Computed values

## mullite-type Bi$_{2}$Fe$_{4}$O$_{9}$
r²SCAN0 results
spin moment at the Fe site: 4.07 μB
spin moment at the O site: 0.18 μB
experiment: ordered moment = 3.73 μB (single crystal, for Fe, 15 K, single-crystal neutron diffraction)

## almandine (Fe$_{3}$Al$_{2}$Si$_{3}$O$_{12}$)
rVV10 results
spin moment at the Fe site: 3.43 μB